{"formula": "TaPdF₆", "sg": "Fm3̄m", "xc": "rMS-RPBEl", "remark": "doubtful: it includes the strain energy of another functional's geometry", "formation energy [eV per atom]": -2.3}
{"formula": "LuPd(100) on MgSiAs₂(110)", "xc": "r2SCAN+rVV10", "shortest distance across [Å]": 2.78, "interface dipole [eV]": -0.62}
{"formula": "Pd2Au3In", "sg": "Fddd", "xc": "HSE06", "computed band gap [eV]": 0.0}
{"formula": "Ge₂SbS₃", "sg": "P1̄", "xc": "HSE06", "density of states within about 0.4 eV of the Fermi level [states/eV per atom]": 0.162}
{"formula": "hexagonal Gd₂O₂S", "xc": "r²SCAN", "formation energy [eV per atom]": -3.4, "expt.": "formation enthalpy -3.615 eV/atom (powder, average of compiled experimental values)"}
{"formula": "BN", "sg": "Fmm2", "case": "under +3.6% shear between [001] and [010]", "xc": "HSE06+BSE", "binding energy of the lowest direct exciton [eV]": 0.748, "energy of the lowest bright exciton [eV]": 5.072, "refractive index at 589 nm with excitons": 2.193, "expt.": "unstrained BN (hexagonal, P63/mmc): exciton binding energy 130 meV; unstrained BN (zincblende, F-43m): refractive index 2.1 (300 K)"}
{"formula": "(111) PbTe₂ surface", "sg": "Pa3̄", "case": "terminated by a half layer of Pb over Te, from the bulk band edges", "xc": "HSE06", "surface ionization energy [eV]": 3.6}
{"formula": "(110) Zn₃Ca₅ surface", "sg": "I4/mcm", "case": "terminated by a half layer of Ca₂Zn₂ over 2 Ca", "xc": "r²SCAN", "outer atoms move out from slab middle (Zn) [Å]": -0.42, "outer atoms move out from slab middle (Ca) [Å]": 0.09}
{"formula": "SnHgCu₂Se₂S₂", "sg": "Fmm2", "case": "conduction electrons", "xc": "r2SCAN + spin-orbit coupling", "remark": "The undoped crystal's own electrons and holes change the coefficient by 10 μV/K or more up to 10¹⁸ per cm³ at 300 K, up to 10¹⁹ at 600 K and up to 10¹⁹ at 900 K, and the second set's often at heavier doping and lower temperature too. Those values hang on the gap, and on giving electrons and holes the same relaxation time. r2SCAN usually makes a gap too narrow. HSE06 gives these bands a gap of 0.54 eV", "Seebeck coefficient at 300 K (doping 1e+18 per cm³) [μV/K]": -113, "Seebeck coefficient at 300 K (doping 1e+19 per cm³) [μV/K]": -76, "Seebeck coefficient at 300 K (doping 1e+20 per cm³) [μV/K]": -46}
{"formula": "Pnma MgB4(001) on C2/m MnPS3(001)", "xc": "r2SCAN+rVV10", "work of separation [J/m²]": 0.719, "shortest distance across [Å]": 1.92, "interface dipole [eV]": -0.557}
{"formula": "Cs₅At₂Cl₃", "sg": "C2/m", "xc": "r2SCAN+rVV10", "volume [Å³ per atom]": 49}
{"formula": "CoCs₂Se₂", "sg": "Ibam", "xc": "r²SCAN", "shear modulus [GPa]": 7, "Young's modulus [GPa]": 18}
{"formula": "amorphous Hf2Si2O5N2", "case": "Cl on O's site, mean over sites, Fermi level at the valence band's top, against Cl2 molecules and O2 molecules", "xc": "HSE06", "remark": "this method failed its lab check in oxides; a learned potential made the glass; the carrier often lies away from the defect", "formation energy (charge 0) [eV]": 4.45, "formation energy (charge -1) [eV]": 7.46}
{"formula": "Ba2Cu3O6", "sg": "P2/m", "xc": "r²SCAN", "shear modulus [GPa]": 23.3, "Young's modulus [GPa]": 63.8, "Poisson ratio": 0.37, "density [g/cm³]": 5.39, "hydrostatic bulk modulus [GPa]": 72.7, "universal anisotropy index": 5.9}
{"formula": "BaTe₄O₉", "sg": "C2/c", "xc": "r2SCANh", "computed least direct gap [eV]": 4.40}
{"formula": "RhMnCa₂O₆", "sg": "C2/m", "xc": "HSE06", "sizes of the largest moments within atomic spheres (Mn) [μB]": 2.59, "sizes of the largest moments within atomic spheres (Rh) [μB]": 0.56}
{"formula": "GaCu₂BS₄", "sg": "I4̄", "xc": "r²SCAN", "rms displacement along one axis at 298 K (Cu) [Å]": 0.107, "rms displacement along one axis at 298 K (Ga) [Å]": 0.083, "rms displacement along one axis at 298 K (B) [Å]": 0.081, "rms displacement along one axis at 298 K (S) [Å]": 0.078}
{"formula": "CoBaF₄", "sg": "Cc", "xc": "r2SCAN+U shifted to the HSE06 gap", "refractive index at long wavelengths": 1.55, "electronic permittivity": 2.39, "refractive index at 589 nm": 1.56, "birefringence at long wavelengths": 0.023, "birefringence at 589 nm": 0.024, "Abbe number": 77}
{"formula": "Fd-3m Ge(100) on Cmcm DyCl3(001)", "xc": "r2SCAN+rVV10 with HSE06 band edges", "remark": "4f levels left out", "valence offset (film less substrate) [eV]": 3.64, "conduction offset (film less substrate) [eV]": -0.48}
{"formula": "GaP", "sg": "R3̄m", "case": "under +4.5% shear between [112̄0] and [11̄00]", "xc": "GGA-PBEsol", "energy relative to the unstrained cell [meV/atom]": 6.914, "shear stress [GPa]": 2.434}
{"formula": "MoP", "sg": "I41md", "xc": "r²SCAN", "mean interband ε2 from 800 to 2500 nm": 22}
{"formula": "AgPtZr₄", "sg": "P4/mmm", "xc": "GGA-PBEsol", "bulk modulus [GPa]": 130}
{"formula": "CaCu5-type Ni₅Yb", "xc": "r²SCAN", "interband ε2 (3 eV)": 12, "interband ε2 (5 eV)": 5.9}
{"formula": "ordered Mg₀.₈Hg₀.₂S", "sg": "R3m", "case": "Co_{Mg} center, 3a site at (0, 0, 0)", "xc": "r2SCAN with HSE06 band edges", "zero phonon line (electron capture at charge +1) [eV]": 2.12, "relaxation energy (electron capture at charge +1) [eV]": 0.25, "mean phonon energy (electron capture at charge +1) [meV]": 39, "lower bound on the Huang Rhys factor (electron capture at charge +1)": 6.4, "classical barrier to nonradiative capture (electron capture at charge +1) [eV]": 3.54, "emission peak if radiative (electron capture at charge +1) [eV]": 1.87}